Simulation summary

Al1 La2 O6 Rh1 in R-3 | r2SCAN | theoretical direct band gap 2.03 eV
Bi4Po2O9Br2 in P4mm | r2SCAN+rVV10 | DOS effective mass md* of the conduction band 0.25 m_e | effective conduction band density of states (300 K) 3.1e+18 per cm³ | splitting between the lowest and second-lowest conduction bands 1.85 eV | hole mass 2.8 m_e | density of states effective mass of holes 7.2 m_e | Nv at 300 K 4.8e+20 per cm³
C6H12Cl6N8O2P6 in P-1 | r2SCAN+rVV10 | theoretical direct band gap 4.53 eV
La4Ni2Zn3 in C2/m | r2SCAN | density of states at the Fermi level 0.79 per eV per atom
LaNi2 in I41/amd | r2SCAN | imaginary part of the interband dielectric function at 0.5 eV 40 | imaginary part of the interband dielectric function at 0.75 eV 35 | imaginary part of the interband dielectric function at 1 eV 31 | imaginary part of the interband dielectric function at 1.25 eV 31 | imaginary part of the interband dielectric function at 1.5 eV 27 | imaginary part of the interband dielectric function at 2 eV 29
L12 ScRh3 | SCAN | a 3.882 Å; vs measured: a = 3.903 Å (polycrystal)
Lu1 N2 Nb1 in P63/mmc | PBEsol+DMFT | largest persistent d-electron local moment in the paramagnet 0.000 Bohr magnetons | largest instantaneous d-electron local moment 1.579 Bohr magnetons
Hf1 O4 Zr1 in Pc, vacant Hf site paired with interstitial H, an ordered alloy | HSE06 (remark: the host may rearrange around v_Hf–H_i(+2); a lower state of v_Hf–H_i(+2) may be missing; the host may rearrange around v_Hf–H_i(+1)) | double donor level (2+/1+) above Ev 0.67 eV | double donor level (2+/1+) below Ec 4.91 eV
Ir2 O8 Ta1 V1 in Immm, +0.5% biaxial strain in the (001) plane | HISS | theoretical band-gap energy 0.0 eV
Ge1 Hf1 V1 in P4/nmm | r2SCAN (remark: without LO-TO splitting) | highest-frequency Γ mode without LO–TO splitting 315 cm⁻¹
La1 S6 Sc1 Y2 in R3 | r2SCAN+rVV10 | compression modulus 72 GPa
Cl6 Fr1 Mo1 in C2/c | r2SCAN+U+rVV10 | theoretical band-gap energy 0.8 eV
(101)-oriented CuAl2-type FeGe2 surface, top layer Ge, then Fe | r2SCAN | directionally averaged tensile surface stress 1.6 N/m
Pt5Ga3 in Cmmm, (010) surface, ending in half a plane of Pt over Ga | r2SCAN | E_surf 1.4 J/m²
cubic perovskite CaNiH3 | r2SCAN | spectral position of the reflectivity minimum 610 nm | reflectivity at the dip wavelength 5 %
AgCuIn2S2Te2 in C2 | LDA (remark: doubtful: it includes the strain energy of another functional's geometry) | formation energy per atom -0.3 eV atom⁻¹
Au4Zn8Ga in Pmm2 | r2SCAN | average Bader volume of Au 21.7 Å^3 | average Bader volume of Zn 14.2 Å^3 | average Bader volume of Ga 16.5 Å^3
I1 O1 Pa1 in R-3m | r2SCAN+rVV10 | E_vac − E_CBM (monolayer) 3.67 eV | vertical distance between the top and bottom atoms of a layer 7.38 Å | relaxation strain of the exfoliated layer 0.0 % | basal spacing of the crystal 10.82 Å | distance of closest approach between atoms of different layers 4.14 Å
RhGeTe3 in R-3, at 600 K | r2SCAN+rVV10 | median MFP of heat-carrying phonons 89 nm | median speed of heat-carrying phonons 2.2 km s⁻¹ | median phonon lifetime (heat-carrying modes) 39 ps
Hg1 Mg2 S3 in Fdd2 | r2SCAN+rVV10 | mean atomic volume 23 Å³/atom
Ag5 Br1 I4 in I4/mmm, +2% biaxial strain in the (110) plane, other dimensions held | r2SCAN (remark: without LO-TO splitting) | highest-frequency Γ mode without LO–TO splitting 109 cm⁻¹
(100)-oriented As1 Ga2 Sb1 surface in P21, 7.6 Å film | PBEsol | theoretical band-gap energy 0.0 eV; vs measured: bulk GaAs0.5Sb0.5 (alloy, F-43m): band gap 0.81 eV
(0001)-oriented Co2 I1 Pr2 surface in P63/mmc, top layer a half layer of I, then Pr | r2SCAN+rVV10 | work function φ 3.7 eV
Ag2ZnSiO4 in Pc | r2SCAN | interband spacing to the next-higher band at the electron band edge 3.45 eV | smallest energy separation to the next band among states near the valence band maximum 0.00 eV | minimum eigenvalue of the hole effective-mass tensor 2.34 m_e | mh* along the heaviest direction 12.62 m_e | magnitude of the exchange splitting of the valence band edge 0.00 eV | vertical energy spacing from the valence band edge to the next band below 0.05 eV
Cu6 Nb1 S8 Ta1 in P-4m2 | r2SCAN+SOC | σaa/τ at zero doping and T = 900 K 9.9e-05 ×10¹⁸ per Ω m s | ratio of c-axis electrical conductivity to relaxation time at 900 K without doping 0.00010 ×10¹⁸ per Ω m s
C9H14Br2O2 in P-1 | r2SCAN+rVV10 | average Bader charge of C 0.22 e | average Bader charge of H 0.04 e | average Bader charge of O -1.09 e | average Bader charge of Br -0.18 e
Cl4 S1 W1 in P-1 | r2SCAN+U+rVV10 | formation energy per atom -0.8 eV atom⁻¹
melt-quenched amorphous S70Ge15Te15 | r2SCAN+rVV10 (remark: a learned potential made the glass; this method failed its lab check; its conductivities tend to be low) | 100 K thermal conductivity by the Allen-Feldman (AF) method 0.134 W/m·K | 150 K thermal conductivity by the Allen-Feldman (AF) method 0.144 W/m·K | 200 K thermal conductivity by the Allen-Feldman (AF) method 0.149 W/m·K | 250 K thermal conductivity by the Allen-Feldman (AF) method 0.152 W/m·K | 400 K thermal conductivity by the Allen-Feldman (AF) method 0.155 W/m·K | 500 K thermal conductivity by the Allen-Feldman (AF) method 0.156 W/m·K
As1 Bi2 Se2 in C2/m, on the lattice of Sb2AsSe2 | optB88-vdW | theoretical band-gap energy 0.0 eV
MgAl2O4 spinel in Fd-3m, Pb substituting for Mg, 1 in 8 | PET-MAD-S 1.6 (machine-learned potential) | energy of substitution 6.4 eV
Hf2FeCoPt2Al2 in P-4m2 | r2SCAN | formation energy per atom -0.8 eV atom⁻¹
C2H4K2N2O5 in P21/c, vacant O site, site 4e at 0.27 0.54 0.21, in equilibrium with the phases into which the crystal would decompose | r2SCAN+rVV10 with HSE06 band edges (remark: Its formation energy is below zero at every Fermi level, so either the crystal takes up this defect in bulk, or a competing phase that would limit it isn't listed) | E_form (EF at midgap) -1.17 eV